First-principles data

tetragonal barium gallium aluminum silicide Ba2GaAl3Si4 (P-4m2) / DFT (r2SCAN) / volume: 22.9 Å³ per atom
hexagonal silver niobium selenide AgNbSe2 (P63/mmc) / DFT (PBE) / volume: 22.1 Å³ per atom
trigonal SrTi(BO3)2 (P-31c) / DFT (r2SCAN) / volume: 11.3 Å³ per atom
hexagonal intermetallic TmNi2Be3 (P6/mmm) / DFT (PBE) / volume: 12.1 Å³ per atom
hexagonal vanadium rhenium nitride V5ReN4 (P-6m2) / DFT (r2SCAN) / volume: 9.7 Å³ per atom
orthorhombic strontium copper oxide SrCu2O4 (Fmmm), NM calculation / DFT (r2SCAN) / volume: 13.9 Å³ per atom
tetragonal cesium strontium iodide Cs2SrI4 (I4/mmm) / r2SCAN+rVV10 / volume: 44.4 Å³ per atom
cubic SrF2 (Fm-3m) / hybrid DFT (HSE06) / volume: 16.4 Å³ per atom [lab value: volume 15.54 Å³/atom (diffraction)]
B3 ZnO, +2.25% (001) biaxial strain / rigid-ion Morse (force field) / volume: 11.7 Å³ per atom [lab value: unstrained ZnO (P63mc): volume 11.90 Å³/atom (293 K, diffraction)]
MgAlH4(BH4) (P2) / r2SCAN+rVV10 / volume: 8.9 Å³ per atom
GdPaPt2 (P21/m) / DFT (r2SCAN) / volume: 22.5 Å³ per atom
fluorite-type AuGa2, at 2.5 GPa / DFT (PBEsol) / volume: 18.3 Å³ per atom [lab value: AuGa2 (Fm-3m) at ambient pressure: volume 18.57 Å³/atom (diffraction)]
AgAlWO5 (Cc) / DFT (r2SCAN) / volume: 12.9 Å³ per atom
TcN2Cl4 (I4/m) / r2SCAN+rVV10 / volume: 21.5 Å³ per atom
cubic Cd(CN)2 (P-43m) / DFT (r2SCAN) / volume: 26.3 Å³ per atom
hexagonal titanium tantalum boride Ti2TaB6 (P6/mmm) / DFT (PBE) / volume: 8.8 Å³ per atom
O3-NaScO2 (R-3m), at 2 GPa / WC / volume: 11.4 Å³ per atom [lab value: NaScO2 (R-3m) at ambient pressure: volume 11.77 Å³/atom (diffraction)]
ThTe2Se (P21/m) / HSEsol / volume: 32.3 Å³ per atom
KO3Br (R3m), +2.4% biaxial strain in the (0001) plane / DFT (r2SCAN) / volume: 17.1 Å³ per atom [lab value: unstrained KO3Br (R3m): volume 16.95 Å³/atom (diffraction)]
monoclinic SnGeOF2 (C2/m) / rev-vdW-DF2 / volume: 18.0 Å³ per atom
cubic CdF2, at 3 GPa / PET-OMAD-S+D3(BJ) (machine-learned potential) / volume: 12.5 Å³ per atom [lab value: CdF2 (Fm-3m) at ambient pressure: volume 13.03 Å³/atom (diffraction)]
tetragonal ordered Al0.5Ga0.5Sb (P-4m2) / DFT (LDA) / volume: 28.1 Å³ per atom
orthorhombic intermetallic ZrGa5 (Cmmm) / DFT (r2SCAN) / volume: 17.3 Å³ per atom
rutile MgF2 (P42/mnm) / PET-MAD-S 1.6 (machine-learned potential) / volume: 10.8 Å³ per atom [lab value: volume 10.88 Å³/atom (diffraction)]
monoclinic ZrGe2SiO8 (C2) / DFT (PBEsol) / volume: 16.9 Å³ per atom
rock-salt NaF (Fm-3m) / PBE+D3(BJ) / volume: 12.2 Å³ per atom [lab value: volume 12.44 Å³/atom (303 K, diffraction)]
rhombohedral hafnium titanium carbide HfTiC (R3m) / DFT (PBEsol) / volume: 14.4 Å³ per atom
La2Co2I (P63/mmc) / r2SCAN+rVV10 / volume: 26.0 Å³ per atom
cubic barium ruthenium hydride Ba2RuH6 (Fm-3m) / DFT (r2SCAN) / volume: 14.4 Å³ per atom
rock-salt SrO (Fm-3m), +2.25% biaxial strain in the (001) plane / PET-OMAD-S (machine-learned potential) / volume: 17.4 Å³ per atom [lab value: unstrained SrO (Fm-3m): volume 14.99 Å³/atom (diffraction)]
rock-salt BP / WC / volume: 9.9 Å³ per atom [lab value: BP (F-43m): volume 11.68 Å³/atom (diffraction)]
TlSr2NiO5 (Ima2) / r2SCAN+U / volume: 15.2 Å³ per atom